Computed values

C<sub>32</sub>H<sub>36</sub>FeN<sub>4</sub> (space group P-1) | HSE06 | calculated electronic band gap 1.44 eV
Ni<sub>0.625</sub>Cr<sub>0.375</sub>O (space group Fm-3m), chemically disordered alloy | r2SCAN+U (remark: The cell didn't keep the structure that is given, since it was strained by 9%, so its values are those of a distorted form) | average length of the nickel–oxygen bonds in this structure 2.14 Å | average length of the chromium–oxygen bonds in this structure 2.22 Å
ScH<sub>2</sub>I<sub>3</sub> (space group P6<sub>3</sub>/mmc) | r2SCAN+rVV10 | energy spacing of the two uppermost valence bands 0.34 eV
Cu2GaAlSe4 (space group I-42m), Cu vacancy, in the growth that favours it most | r2SCAN with HSE06 band edges | formation energy E<sub>f</sub> of the defect with charge 0 for a Fermi level at the top of the valence band 0.34 eV | formation energy E<sub>f</sub> of the defect with charge -1 for a Fermi level at the top of the valence band 0.41 eV
film of cubic Rb<sub>2</sub>O(111) on orthorhombic MoO<sub>3</sub>(100) | r2SCAN+rVV10 | separation work 0.988 J/m2 | shortest nearest-neighbour distance across the interface 2.79 Å | interface dipole potential step ΔV -4.98 eV
film of orthorhombic LaYO<sub>3</sub>(110) on trigonal Cs<sub>2</sub>PtC<sub>2</sub>(10-10) | r2SCAN+rVV10 | separation work 0.66 J/m2 | shortest nearest-neighbour distance across the interface 2.84 Å | interface dipole potential step ΔV 0.89 eV
Mo<sub>4</sub>FeMg<sub>3</sub>Sr<sub>8</sub>O<sub>24</sub> (space group C2/m) | HSE06 | highest Fe on-site moment magnitude within atom-centered spheres 3.54 μB
V<sub>2</sub>O<sub>9</sub>Se<sub>2</sub> (space group P2<sub>1</sub>/c), S<sub>O</sub> center, at (0.06, 0.54, 0.84), Wyckoff 4e, for the growth condition that minimizes the defect's E<sub>f</sub> | r2SCAN+rVV10 with HSE06 band edges (remark: further charges may be stable) | formation energy E<sub>f</sub> of the defect with charge +2 for a Fermi level at the top of the valence band -0.08 eV | formation energy E<sub>f</sub> of the defect with charge +1 for a Fermi level at the top of the valence band 2.08 eV | formation energy E<sub>f</sub> of the defect with charge 0 for a Fermi level at the top of the valence band 3.31 eV
Ti3ReRh2 (space group P4/mmm) | r²SCAN | absorptive part of the interband relative permittivity at 0.5 eV 42 | absorptive part of the interband relative permittivity at 0.75 eV 32 | absorptive part of the interband relative permittivity at 1 eV 28 | absorptive part of the interband relative permittivity at 1.25 eV 27 | absorptive part of the interband relative permittivity at 1.5 eV 31 | absorptive part of the interband relative permittivity at 2 eV 29
LuOBr (space group R-3m), sheet, 1 layer | HSE06+BSE (remark: doubtful) | exciton binding energy (lowest direct state) 0.965 eV | energy of the first bright exciton 4.503 eV
AlInCu<sub>2</sub>Se<sub>2</sub>S<sub>2</sub> (space group C2), valence-band holes | r2SCAN+SOC (remark: The undoped crystal's own electrons and holes change the coefficient by 10 μV/K or more up to 10¹⁸ per cm³ at 900 K, and the second set's often at heavier doping and lower temperature too. Those values hang on the gap, and on giving electrons and holes the same relaxation time. r2SCAN usually makes a gap too narrow. HSE06 gives these bands a gap of 1.71 eV) | largest ratio of power factor to scattering time at 300 K 19 ×10¹⁰ W/(m K² s) | largest ratio of power factor to scattering time at 600 K 45 ×10¹⁰ W/(m K² s) | largest ratio of power factor to scattering time at 900 K 58 ×10¹⁰ W/(m K² s)
AuScGe (space group F-43m) | SCAN | volume per atom 19.7 Å3/atom; vs lab value: AuScGe (P63mc): volume 18.34 Å³/atom (diffraction)